Q: What does r2SCAN give for RuCu5Al4 (P3m1)?
A: The mean atomic volume is 13.3 Å^3/atom.

When LaCuOS (P4/nmm) is measured, the volume is 17.00 Å³/atom (diffraction).
Q: What does BLYP give for LaCuOS (P4/nmm)?
A: The mean atomic volume is 18.2 Å^3/atom.

Q: What does r2SCAN give for La4Y2O9 (C2/m)?
A: The mean atomic volume is 15.9 Å^3/atom.

Task: estimate the r2SCAN result for YRh2Sn (I4/mmm).
Answer: mean atomic volume 18.0 Å^3/atom

Q: What does r2SCAN+U give for CuCo2O4 (Cm)?
A: The mean atomic volume is 9.5 Å^3/atom.

Q: What does r2SCAN+rVV10 give for CsEu2I5 (P2_1/c)?
A: The mean atomic volume is 40.4 Å^3/atom.

Task: estimate the r2SCAN result for Ag8AlSn2 (P-1).
Answer: mean atomic volume 18.3 Å^3/atom

When Li2C2 (Immm) is measured, the volume is 11.99 Å³/atom (diffraction).
Task: estimate the r2SCAN+rVV10 result for Li2C2 (Immm).
Answer: mean atomic volume 11.5 Å^3/atom

Task: estimate the r2SCAN+rVV10 result for Sc2CuInO5 (P3m1).
Answer: mean atomic volume 12.2 Å^3/atom

Q: What does r2SCAN+rVV10 give for C22H38O6 (P1)?
A: The mean atomic volume is 7.7 Å^3/atom.

Q: What does Stillinger-Weber (force field) give for Cd4HgS4Te (Cm)?
A: The mean atomic volume is 26.5 Å^3/atom.

Task: estimate the r2SCAN+rVV10 result for SrAu2SnS4 (I222).
Answer: mean atomic volume 24.9 Å^3/atom